Computed values

## RbK3Mg2Ge2 (Pm)
r2SCAN shifted to the HSE06 gap results
principal refractive index at 589 nm (25° from a): 2.73
refractive index n for 589 nm light polarised at 39° to the c axis: 4.22
refractive index at 589 nm for light polarized along b: 3.83

## Si2Se (Ama2)
r2SCAN results
modulus of rigidity: 40 GPa
Young's modulus (Y): 99 GPa

## hexagonal Au2 La3 Mg3 Pd1 (P-62m, hexagonal), (10-10) face, thickness t = 20.1 Å
HSE06 results
work function φ: 2.86 eV

## monoclinic La3 P1 Se2 (C2/m, monoclinic)
r2SCAN+rVV10 results
imaginary dielectric function ε_2 (interband only) at 0.5 eV: 33
imaginary dielectric function ε_2 (interband only) at 0.75 eV: 6.3
imaginary dielectric function ε_2 (interband only) at 1 eV: 2.3
imaginary dielectric function ε_2 (interband only) at 1.25 eV: 1.3
imaginary dielectric function ε_2 (interband only) at 1.5 eV: 0.86
imaginary dielectric function ε_2 (interband only) at 2 eV: 1.2

## monoclinic Bi1 Sb3 Se6 (P21/m, monoclinic), F on the Se site, Wyckoff 2e, x = 0.76, y = 0.25, z = 0.24
HSE06 results
remark: further charges may be stable
transition level (-1/+1) above E_v: 0.79 eV
transition level (-1/+1) below E_c: 0.04 eV

## monoclinic F6 La1 Rb3 (P21/c, monoclinic), (101) face
r2SCAN results
surface ionization energy: 6.68 eV

## monoclinic Cd1 P1 Sb1 Sn1 (Cc, monoclinic), temperature: 300 K
r2SCAN+rVV10 results
lattice contribution to the thermal conductivity along a within one grain of size 100 nm: 2.7 W/(m K)
lattice contribution to the thermal conductivity along b within one grain of size 100 nm: 2.6 W/(m K)
phonon thermal conductivity in the c direction inside one 100 nm grain: 2.5 W/(m K)

## non-crystalline Hf-Sc-Zr-O-N (cation ratio Hf:Sc:Zr = 64:28:8, N/(N+O) = 0.22)
r2SCAN+rVV10 results
remark: a learned potential made the glass
mean Z*_Hf: 4.92 e
mean Z*_N: -3.21 e
mean Z*_O: -2.63 e
mean Z*_Sc: 3.77 e
mean Z*_Zr: 5.07 e

## tetragonal SrHCl(001)/TiO2(100) [P42/mnm] interface, fit 2
r2SCAN+rVV10 results
interfacial work of separation: 0.198 J/m^2
shortest interatomic distance across the interface: 3.08 Å
interface dipole Δ: -0.00829 eV

## orthorhombic Ba3 O4 Sn1 (Pmm2, orthorhombic)
HSE06 results
calculated E_g (direct): 1.831 eV

## tetragonal ordered FeSe0.5S0.5 (P4mm, tetragonal)
r2SCAN+rVV10 results
vibrational Helmholtz energy A_vib at 50 K: 37 meV per atom
vibrational Helmholtz energy A_vib at 100 K: 33 meV per atom
vibrational Helmholtz energy A_vib at 200 K: 17 meV per atom
vibrational Helmholtz energy A_vib at 298 K: -10 meV per atom
vibrational Helmholtz energy A_vib at 600 K: -135 meV per atom
vibrational Helmholtz energy A_vib at 1000 K: -359 meV per atom

## orthorhombic Al2 Zn1 (Pnma, orthorhombic)
r2SCAN results
imaginary dielectric function ε_2 (interband only) at 3 eV: 8.8
imaginary dielectric function ε_2 (interband only) at 5 eV: 1.4

## VWTc2 (Fm-3m)
PBEsol results
net spin moment: 0.00 μB per atom

## V2IrCo (R-3m)
HSE06 results
remark: not the ground state
calculated energy gap: 0.00 eV

## CuPt-ordered GaAs0.5P0.5, electron trapped by its own lattice distortion
r2SCAN results
remark: no self-trapped carrier was found
E_ST: 0.00 eV

## tetragonal Fe5 Mn4 (I4/mmm, tetragonal)
r2SCAN results
maximum magnetic moment on an individual atom: 3.74 Bohr magnetons
magnetic polarization J: 0.00 T
magnitude of the spin polarisation P at the Fermi energy: 0.00 %
energy gain of the FM state over the most stable alternative spin configuration: -112 meV per magnetic atom

## MnP-type nickel monosilicide (Pnma, orthorhombic), +1% biaxial strain parallel to (100)
r2SCAN results
remark: without LO-TO splitting
highest optical phonon frequency at Γ: 406 cm⁻¹
expt.: NiSi (Pnma): highest zone-centre phonon 398 cm⁻¹ (film, Raman scattering at room temperature)

## rhombohedral Ir2 K3 O6 (R-3, rhombohedral)
r2SCAN results
conduction-band effective mass: 3.00 m_0

## tetragonal ordered Ga0.5Al0.5N (P4/mmm, tetragonal), under 6 GPa
PBEsol on HSE06 bands + SOC results
electron mobility averaged over all directions at 300 K: 1083 cm² V⁻¹ s⁻¹
electron mobility (⊥ c, 300 K): 993.3 cm² V⁻¹ s⁻¹
electron mobility μ_e in the c direction at 300 K: 1264 cm² V⁻¹ s⁻¹
expt.: Ga0.5Al0.5N (alloy, P63mc): electron mobility 74 cm²/(V s) (film, 4.4e+18 carriers per cm³, n-type, Si-In co-doped), electron mobility 33.6 cm²/(V s) (film, doped, 1.4e+18 carriers per cm³, 295 K, Hall mobility, van der Pauw Hall effect)

## Ni2InP (Pmmn)
r2SCAN results
ε′(633 nm): 1.3
imaginary part of the dielectric function at 633 nm: 20

## orthorhombic Br2 Cl2 Nb1 (Immm, orthorhombic)
r2SCAN+rVV10 results
energy above the hull (EAH): 0.0 meV per atom
energy of cohesion: 3.82 eV atom⁻¹
theoretical density: 4.03 g/cm3

## monoclinic Mn5 O12 Ti1 (C2/m, monoclinic)
r2SCAN+U+rVV10 and HSE06 results
high-frequency dielectric constant: 6.18
lattice contribution to the permittivity ε_latt: 11.3
optical index n: 2.49
linear birefringence: 1.067
below-gap reflectance: 0.182
α_e: 28.8 Å³ per formula unit

## tetragonal Ba1 Nd4 Os5 Si15 (I4, tetragonal)
r2SCAN results
mean atomic volume: 18.2 Å3/atom

## monoclinic zirconium fluoride (ZrF4) (C2/c, monoclinic)
r2SCAN results
stiffness coefficient c11: 279 GPa
stiffness coefficient c12: 99.0 GPa
stiffness coefficient c13: 74.1 GPa
stiffness coefficient c22: 249 GPa
stiffness coefficient c23: 110 GPa
stiffness coefficient c33: 209 GPa